Compound & Space group & Theory & Result & lab value \\
\hline
C20H8N2S4 & P21 & PET-OMAD-S+D3(BJ) (machine-learned potential) & volume 11 Å³ per atom & volume 12.16 Å³/atom (298 K, diffraction) \\
B1 Ba4 O12 Re2 & Cm, no. 8 & r2SCAN shifted to the HSE06 gap & theoretical onset above band gap 0.08 eV; onset of direct absorption at 10 per μm 2.59 eV; direct absorption at 589 nm 1.2 per μm; efficiency of an ideal solar cell 0.5 μm thick by direct absorption 16.0 % & - \\
As4 Cu1 Ir3 La2 & P-4m2, no. 115 & r²SCAN & unscreened plasma energy of free electrons 3.77 eV; least unscreened plasma energy over polarisations 2.61 eV; lowest plasmon 16.64 eV; sunlight absorbed by an opaque piece 48 %; daylight through a 10 nm film 41 %; width of hyperbolic range 0.00 eV & - \\
Ag2 Al2 Ca1 & I4/mmm, no. 139 & r²SCAN & elastic constant (C11) 82.8 GPa; elastic constant (C12) 54.6 GPa; elastic constant (C13) 62.9 GPa; elastic constant (C33) 101 GPa; elastic constant (C44) 27.3 GPa; elastic constant (C66) 27.2 GPa & - \\